Simulation summary

crystal; symmetry; case; method; remark; result; observed
V4O2H7F; P1; -; r2SCAN; -; enthalpy of formation -0.8 eV per atom; -
Si3N4 glass; -; substitutional tantalum on the silicon site (Ta_Si); HSE06; "this method missed its lab check in oxides; a learned potential made the glass; only 3 of 6 sites gave a value"; spread (1σ) across sites of the vertical defect level above Ev for charge 0 to -1 0.42 eV; -
Nd3Cu3Sb4; I-43d; -; r2SCAN; 4f levels left out; "energy above the hull (EAH) 0.0 meV/atom; D_calc 7.96 g cm⁻³; formation energy E_f calculated with spin–orbit coupling (SOC) -0.884 eV per atom"; -
SnGe2As4; No. 111; -; r2SCAN+rVV10 shifted to the HSE06 gap; -; "calculated absorption onset energy minus bandgap 0.60 eV; direct absorption edge (α = 10 μm⁻¹) 1.61 eV; direct optical absorption coefficient α at λ = 589 nm 30 per μm; theoretical maximum power conversion efficiency of a 0.5 μm thick solar cell from direct absorption 10.6 %"; -
ZrRh2Li; No. 123; +2.4% shear strain between [110] and [001]; HSE12; without LO-TO splitting; top zone-centre optical mode 454 cm⁻¹; -
C16H16O2; P21/c; -; r2SCAN+rVV10; -; volume 9 Å3/atom; -
Ru3Cu7; Cm; -; PBEsol; -; "D_calc 10.24 g cm⁻³; average nearest-neighbor distance 2.517 Å; lattice constant a 15.56 Å; lattice constant b 2.632 Å; lattice parameter c 6.100 Å; conventional unit-cell parameter β 103.9 degrees"; -
C13H9ClN4OS; No. 2; -; r2SCAN+rVV10; -; "number of electrons in occupied 2p states per N atom 3.4; N 2p-band center vs. VBM (occupied states) -3.64 eV; number of electrons in occupied 3p states per S atom 3.8; S 3p-band center vs. VBM (occupied states) -3.00 eV; number of electrons in occupied 3p states per Cl atom 5.1; Cl 3p-band center vs. VBM (occupied states) -3.07 eV"; -
portlandite calcium hydroxide; -; -; vdW-DF3-opt2; without LO-TO splitting; top zone-centre optical mode 3625 cm⁻¹; highest zone-centre phonon 3645 cm⁻¹ (brucite type, powder, infrared spectroscopy)
ScAl4N5; No. 71; -1.2% biaxial strain in the (001) plane; PBEsol; -; "harmonic average of the effective mass of holes over crystal directions 0.506 m_e; median energy of optical transitions 8.183 eV; energy relative to the unstrained structure 5.038 meV/atom; ⟨σ∥⟩ (tension positive) -7.495 GPa"; -
MgIn2SnN4; No. 121; on the lattice of MgGa2SnN4; evGW0@r2SCAN; -; calculated Eg^dir 1.892 eV; -
Na7O2Br3; I4/mmm; -; r2SCAN; -; calculated Eg (direct) 2.64 eV; -
Ag2Al2S2TeSe; No. 1; -; PET-OMat-S (machine-learned potential); -; volume 25 Å3/atom; -
BaCuSn; Imm2; -; HSE06; -; calculated bandgap 0.0 eV; -
Na2PbUBr8; P2/m; -; r2SCAN+U; -; "absolute value of the spin moment μS at the U site (SOC included) 1.85 μ_B; net spin magnetisation including spin-orbit coupling 1.90 μB per formula unit"; -
Sc10O6Se9; No. 12; temperature: 300; Boltzmann equation in the hybrid HSE06; -; "average κL at 300 K (HSE06, BTE) 3.49 W/m·K; smallest eigenvalue of κ_lat (HSE06, phonon BTE, T = 300 K) 2.97 W/m·K; lattice thermal conductivity anisotropy ratio κ_max/κ_min at 300 K (BTE, HSE06) 1.33; average fractional linewidth Γ/ω at T = 300 K from the HSE06 phonon BTE 2.46 %; coherence fraction κC/κL at 300 K (HSE06, BTE) 11.89 %"; -